Q: What does PBEsol give for InAl2PSb2 (space group Cm)?
A: The calculated minimum direct band gap is 0.557 eV.

Q: What does PBE0 give for FePTe (space group P2_1/c) (at the lattice parameters of FeAsTe)?
A: The calculated minimum direct band gap is 2.691 eV.

Task: estimate the DD-RSH-CAM result for Y2SiMoO8 (space group I-4) (at the lattice parameters of Y2GeMoO8).
Answer: calculated minimum direct band gap 5.193 eV

Task: estimate the HSE06 result for AgNbWO6 (space group P-42_1m).
Answer: calculated minimum direct band gap 3.849 eV and optical transition energy (median) 7.796 eV

Task: estimate the HSE06+D3(BJ) result for Ti4SnS10 (space group C2/m) (at the lattice parameters of Hf4SnS10).
Answer: calculated minimum direct band gap 1.381 eV

In experiments on unstrained CaMoO4 (tetragonal scheelite, I41/a), the band gap is 4.5 eV (single crystal, optical absorption).
Q: What does r2SCAN give for scheelite-type CaMoO4 (space group I41/a) (-1% uniaxial strain along [001])?
A: The calculated minimum direct band gap is 3.800 eV.

Task: estimate the r2SCAN0 result for GaAl2NP2 (space group Imm2) (at 1.5 GPa).
Answer: calculated minimum direct band gap 2.308 eV

Q: What does rMGGAC give for Ga2Al4P3Sb3 (space group P-4m2) (under biaxial strain of -3.6% in the (001) plane, other dimensions fixed)?
A: The calculated minimum direct band gap is 1.190 eV.

In the lab, unstrained PbO (P4/nmm) shows a smallest direct gap of 2.84 eV (300 K, optical absorption).
Q: What does HSE06 give for PbO (space group P6_3/mmc) (at the lattice parameters of BaO)?
A: The calculated minimum direct band gap is 0.391 eV.

Experimentally, unstrained WO3 (P21/c) has a smallest direct gap of 3.5 eV (direct optical gap, photoelectrochemical).
Task: estimate the WC result for cubic WO3 ([001]–[110] shear strain: +6.75%).
Answer: calculated minimum direct band gap 1.454 eV

Task: estimate the HISS+SOC result for a sheet of PbAt2 (two layers, turned 180°, At over Pb).
Answer: calculated minimum direct band gap 1.165 eV

Task: estimate the DD-r2SCANH result for BeMgCd2Te4 (space group P-42m) (-0.8% biaxial strain in the (001) plane).
Answer: calculated minimum direct band gap 2.737 eV

Task: estimate the HSE06 result for MgCd2Te3 (space group C2) ([100]–[010] shear strain: +1.5%).
Answer: calculated minimum direct band gap 1.593 eV

Experimentally, unstrained CuInS2 (I-42d) has a band gap of 1.53 eV (bulk).
Task: estimate the r2SCAN+D3(BJ) result for CuAu-ordered CuInS2 (space group P-4m2) (-1% equibiaxial strain in (001)).
Answer: calculated minimum direct band gap 0.393 eV

Q: What does evGW0@r2SCAN give for ScZn3AlO6 (space group R3m) (1.5 GPa)?
A: The calculated minimum direct band gap is 4.509 eV.

Task: estimate the SCAN0 result for ZrSnS4 (space group P-4m2) (uniaxial strain ε = -1% along [001]).
Answer: calculated minimum direct band gap 2.717 eV